Within PET-OMat-S (machine-learned potential), Zr2VRh (P4/mmm) (on the lattice of Ta2VRh) is found to have a lowest optical phonon at the zone centre (negative if imaginary) of 125.6 cm⁻¹.
Within r2SCAN+rVV10, amorphous Ge5Se95 (remark: a learned potential made the glass; this method failed its lab check; its conductivities tend to be low) is found to have a Allen-Feldman thermal conductivity (600 K) of 0.133 W/(m K).
triclinic Na2HgZnF8 (P-1) was studied in HSE06, where its sizes of the largest moments within atomic spheres (Hg) equals 0.36 μB, its sizes of the largest moments within atomic spheres (Zn) equals 0.32 μB and its sizes of the largest moments within atomic spheres (F) equals 0.17 μB.
Within PBEsol, B1 BaO (-0.5% biaxial strain in the (001) plane) (remark: doubtful: two programs disagree under PBEsol) is found to have a lowest optical phonon at the zone centre (negative if imaginary) of 77.29 cm⁻¹.
Within r²SCAN, monoclinic Rb3InSi5O12(OH)2 (Cc) is found to have a volume of 14 Å³ per atom. When Rb3InSi5O12(OH)2 (Cc) is measured, the volume is 14.25 Å³/atom (298 K, diffraction).
Within SCAN, phenakite-type Li2BeF4 is found to have an energy of formation of -3.4 eV per atom. As measured, it has a formation enthalpy of -2274 kJ/mol, or -3.367 eV/atom (298 K).
Within r²SCAN, rhombohedral CuInAl4S8 (R3m) is found to have a largest Pockels coefficient of 0.87 pm/V, a largest n3r of 13.8 pm/V and a largest n3r over the permittivity along the field of 1.21 pm/V.
A Li substitutional on Al (Li(Al)) in L12 TiAl3 (1 in 24) was studied in PBEsol, where its density of states within about 0.4 eV of the Fermi level equals 0.525 states/eV per atom.
monoclinic Sn3O4 (P2_1/c) was studied in LDA, where its calculated smallest direct gap equals 2.338 eV.
tetragonal AgIn4AlSe8 (P-42m) was studied in PBEsol, where its bulk modulus equals 30 GPa.
orthorhombic CrHPO3·2H2O (P2_12_12_1) was studied in r2SCAN+U shifted to the HSE06 gap, where its onset of direct absorption at 1 per μm equals 4.54 eV, its calculated onset above band gap equals 0.03 eV, its onset of direct absorption at 10 per μm equals 7.64 eV, its direct absorption at 589 nm equals 0.00 per μm and its efficiency of an ideal solar cell 0.5 μm thick by direct absorption equals 0.0 %.
Within r²SCAN, cubic MgHfCo4 (F-43m) is found to have a mean Bader charge (Mg) of 1.57 e, a mean Bader charge (Hf) of 1.40 e and a mean Bader charge (Co) of -0.74 e.
Within r²SCAN, orthorhombic Mg14NbSb (Amm2) is found to have an energy of formation of 0.0 eV per atom.
Within r2SCAN+U, monoclinic RbPb2UBr8 (P2/m) is found to have an effective density of valence states at 300 K of 3e+20 per cm³, a distance to the next valence band of its spin of 0.07 eV and a distance to the valence top of the other spin of 1.90 eV.
Within Boltzmann equation in r2SCAN+U, monoclinic Cr2TiV2O10 (P2_1/m) (temperature: 300) is found to have a mean width of the phonons, as a share of their frequency, at 300 K by the Boltzmann equation in r2SCAN+U of 1.10 % and a share of the lattice thermal conductivity that is tunnelling between modes at 300 K by the Boltzmann equation in r2SCAN+U of 6.97 %.
Within r²SCAN, a random alloy of ScS0.233P0.767 (Fm-3m) is found to have a mixing energy of -54.8 meV/atom, an interaction parameter of -0.613 eV per shared site, a density of 3.41 g/cm³ and a volume above Vegard's law of 0.0 %.
hexagonal Sc3RhIr2Sn3 (P-62m) was studied in r²SCAN, where its electrons per atom (filled shells, Sc 3d) equals 1.8, its band centre from the Fermi level (filled shells, Sc 3d) equals -2.16 eV, its electrons per atom (filled shells, Rh 4d) equals 8.5, its band centre from the Fermi level (filled shells, Rh 4d) equals -2.67 eV, its electrons per atom (filled shells, Ir 5d) equals 8.1 and its band centre from the Fermi level (filled shells, Ir 5d) equals -2.48 eV.
Within r²SCAN, hexagonal ZrPdGa (P6_3/mmc) is found to have a states at the Fermi level of 0.47 per eV per atom.
Within r²SCAN, monoclinic Y2GaSi2 (C2/m) is found to have a reflectance (450 nm) of 47 %, a reflectance (550 nm) of 49 %, a reflectance (633 nm) of 50 % and a reflectance (650 nm) of 51 %.
The (210) surface of A15 V3Ge (Pm-3n) was studied in r²SCAN, where its work function equals 4.2 eV.
Within r2SCAN+rVV10, an orthorhombic ScSi(111)/triclinic In4Sn3O12(01-1) junction (remark: this method failed a lab check: work of separation) is found to have a work of separation of 2.12 J/m².
Gd2WO6 (P212121) was studied in r²SCAN, where its largest spin moment within a sphere equals 6.87 μB, its mean spin splitting in the top 1 eV of filled states equals 0.007 eV, its mean spin splitting in the bottom 1 eV of empty states equals 0.005 eV and its best other order less best altermagnet equals 0.1 meV per magnetic atom.
tetragonal La2Ni3RhSb4 (P-4m2) was studied in r²SCAN, where its states at Fermi level with spin-orbit coupling equals 0.50 per eV per atom.
tetragonal ZnTaN2 (I4_1/amd) (on the lattice of MgTaN2) was studied in r²SCAN, where its density of states within about 0.2 eV of the Fermi level equals 0.215 states/eV per atom.